With r²SCAN+rVV10, we obtain for Ta2CdMg3O9 (space group P3) a volume of 11.2 Å^3/atom.
With DFT (r2SCAN), we obtain for IrOsLaB2 (space group C2/c) a volume of 15.4 Å^3/atom.
Calculations on AuLaGe (space group P63mc) with DFT-PBE yield a volume of 24.1 Å^3/atom. As measured, it has a volume of 23.45 Å³/atom (diffraction).
With PET-OMAD-S (machine-learned potential), we obtain for zinc-blende ZnS a volume of 19.2 Å^3/atom. Experimentally, it has a volume of 19.84 Å³/atom (diffraction).
Calculations on Sr4Ti5P2O9 (space group P4/mmm) with DFT (r2SCAN) yield a volume of 13.7 Å^3/atom.
With DFT (r2SCAN), we obtain for AlTi2N (space group P63/mmc) ((0001) biaxial strain, ε = +1%) a volume of 13.2 Å^3/atom.
Calculations on NiCaGe (space group P4/nmm) with DFT (r2SCAN) yield a volume of 19.1 Å^3/atom.
Calculations on InAl3P4 (space group P-43m) with GFN1-xTB (tight binding) yield a volume of 22.7 Å^3/atom.